{"compound": "AlGa3In2N6", "space_group": "Pm", "method": "PBEsol", "volume [Å^3/atom]": 12.4}
{"compound": "Ir2ZnZr", "space_group": "P4/mmm", "method": "r2SCAN+SOC", "volume [Å^3/atom]": 15.5}
{"compound": "KTe2Ti", "space_group": "R-3m", "method": "r2SCAN+rVV10", "volume [Å^3/atom]": 29.7}
{"compound": "Co4MoTi3", "space_group": "R-3m", "method": "PET-OMat-S (machine-learned potential)", "volume [Å^3/atom]": 13.4}
{"compound": "Ca7MgSi4", "space_group": "P-43m", "method": "r2SCAN", "volume [Å^3/atom]": 29.5}
{"compound": "HT-lithium cobaltate", "system": "+3.6% axial strain in the [1-100] direction", "method": "r2SCAN+rVV10", "volume [Å^3/atom]": 8.0, "lab value": "unstrained LiCoO2 (R-3m): volume 8.06 Å³/atom (diffraction)"}
{"compound": "AgBr5NaPu", "space_group": "C2/c", "method": "r2SCAN+U", "volume [Å^3/atom]": 34.1}
{"compound": "Cs(UO2)2(C2O4)2(OH)·H2O", "space_group": "P21/m", "method": "r2SCAN", "volume [Å^3/atom]": 15.0}
{"compound": "CuLi2NdOSe2", "space_group": "P4/nmm", "method": "r2SCAN+rVV10", "volume [Å^3/atom]": 17.3}
{"compound": "Ga3Al3P2Sb4", "space_group": "P3m1", "method": "optPBE-vdW", "volume [Å^3/atom]": 27.2}
{"compound": "ordered Mg3PdAl0.5Ga0.5", "space_group": "Pmm2", "method": "PBEsol", "volume [Å^3/atom]": 18.9}
{"compound": "ordered In0.75Al0.25P0.25As0.75", "space_group": "Pmm2", "system": "P = 2 GPa", "method": "PBEsol", "volume [Å^3/atom]": 25.2}
{"compound": "Cd2PbSe4Sn", "space_group": "Pmmm", "method": "PET-OMAD-S (machine-learned potential)", "volume [Å^3/atom]": 24.8}
{"compound": "GeH6Na2O6", "space_group": "R-3", "method": "SevenNet-l3i5 (machine-learned potential)", "remark": "doubtful: it relaxed to a cell whose proportions differ from the given one's by over 8%", "volume [Å^3/atom]": 8.8}
{"compound": "CoGe2IrTa2", "space_group": "Pmc21", "system": "(100) biaxial strain, ε = -1.2%", "method": "MACE-MPA-0 (machine-learned potential)", "volume [Å^3/atom]": 14.7}
{"compound": "TiW2", "space_group": "I4/mmm", "method": "r2SCAN", "volume [Å^3/atom]": 15.9}